First-principles data

hexagonal tantalum diboride, +2.4% equibiaxial strain in (10-10) / BEEF-vdW / average volume per atom 9.6 Å^3/atom; vs lab value: unstrained TaB2 (P6/mmm): volume = 8.90 Å³/atom (diffraction)
double perovskite LiLa2NbO6, -2.4% equibiaxial strain in (001) / DFT-HSE06 / average volume per atom 12.6 Å^3/atom
Cu2Zn0.5Mg0.5SiS4 [Pmn2_1], random alloy / DFT-r2SCAN / average volume per atom 18.3 Å^3/atom
Y4CoSi2 [C2/m] / DFT-r2SCAN / average volume per atom 23.6 Å^3/atom
1T-palladium diselenide / HSE06+D3(BJ) / average volume per atom 18.6 Å^3/atom; vs lab value: PdSe2 (Pbca): volume = 21.20 Å³/atom (diffraction)
SrSc2TiS6 [C2/c] / DFT-r2SCAN / average volume per atom 24.2 Å^3/atom
ordered CdS0.25Se0.25Te0.5 [P-42m] / DFT-r2SCAN / average volume per atom 31.0 Å^3/atom
In4SeS3 [Cm] / PBEsol+D3(BJ) / average volume per atom 25.5 Å^3/atom
4H-ZnS [P63mc], +1% uniaxial strain along [0001] / DFT (LDA) / average volume per atom 18.5 Å^3/atom; vs lab value: unstrained ZnS (4-layer polytype, P63mc): volume = 19.81 Å³/atom (diffraction)
LaAlY2Ag4 [P4/mmm], 1/1 superlattice / DFT-PBEsol / average volume per atom 21.7 Å^3/atom
V4Mn2Fe3 [P-3m1] / DFT-r2SCAN / average volume per atom 12.9 Å^3/atom
ordered Hf0.5Zr0.5GeO4 [I-4m2], -3% equibiaxial strain in (100) / PET-OMat-S (machine-learned potential) / average volume per atom 11.5 Å^3/atom
RuRh9Pt2 [P4/mmm] / DFT-r2SCAN / average volume per atom 13.9 Å^3/atom
C20H13N3OS [P-1] / r²SCAN+rVV10 / average volume per atom 9.8 Å^3/atom
cubic cesium sodium iron chloride / rev-vdW-DF2 / average volume per atom 27.3 Å^3/atom; vs lab value: volume = 27.64 Å³/atom (300 K, diffraction)
Lu5Ni2In4 [Pbam] / DFT-r2SCAN / average volume per atom 21.8 Å^3/atom
K2Cu2SnTe4 [Fmm2] / DFT-HSE06 / average volume per atom 30.3 Å^3/atom
C9H12O3S [P2_1] / r²SCAN+rVV10 / average volume per atom 9.2 Å^3/atom
CuZn2Al [P4mm] / DFT-PBEsol / average volume per atom 13.7 Å^3/atom
Ba2ZnO3 [C2/c] / r²SCAN+rVV10 / average volume per atom 17.1 Å^3/atom; vs lab value: volume = 17.36 Å³/atom (diffraction)
Mo2Ag2CuAl3 [P4mm] / DFT-HSE06 / average volume per atom 15.2 Å^3/atom
ordered Hf0.5Zr2.5N2 [C2/m] / DFT-r2SCAN / average volume per atom 14.5 Å^3/atom
Pt6InGe [P4/mmm] / DFT-r2SCAN / average volume per atom 15.7 Å^3/atom
YScRuPt [F-43m] / DFT-r2SCAN / average volume per atom 18.5 Å^3/atom
KInAg2F4 [Pm] / DFT-r2SCAN / average volume per atom 16.4 Å^3/atom
Sr4BiAsI2 [P2/m] / r²SCAN+rVV10 / average volume per atom 37.9 Å^3/atom
Tl2NbO3F [I4mm] / DFT (LDA) (remark: doubtful: it relaxed to a cell whose proportions differ from the given one's by over 8%) / average volume per atom 15.9 Å^3/atom
Fe5As [Cmmm] / DFT-HSE06 (remark: doubtful: it relaxed to a cell whose proportions differ from the given one's by over 8%) / average volume per atom 13.1 Å^3/atom
LiMnS2 [Pnnm] / DFT-r2SCAN / average volume per atom 16.3 Å^3/atom
YAu2As2 [P-3m1] / DFT-r2SCAN / average volume per atom 21.5 Å^3/atom
La2Au5Si3 [Ibam] / DFT-r2SCAN / average volume per atom 20.3 Å^3/atom
SrRu2As2 [I4/mmm] / AM05 / average volume per atom 19.1 Å^3/atom